formula  space group  theory  result  measured
Ca₂O₈W₃  Cm  HSE06  calculated smallest direct gap 2.29 eV; calculated band gap including spin-orbit coupling 1.96 eV  -
NiPtY  Imma  MACE-MPA-0 (machine-learned potential)  cell volume per atom 17.3 A^3/atom  -
mullite-type Al₄Bi₂O₉  -  r2SCAN  elastic shear modulus 78.7 GPa; E 195 GPa; Poisson's ratio σ 0.24; mass density 6.21 g/cm³; K 122 GPa; universal anisotropic index 0.31  density 6.12 g/cm³, bulk modulus 122 GPa (synchrotron powder XRD in diamond anvil cell)
MgNaP  P4/nmm  r2SCAN  distance to the convex hull 5 meV/atom; cohesive energy Ec 2.82 eV/atom; mass density 2.04 g/cm³  -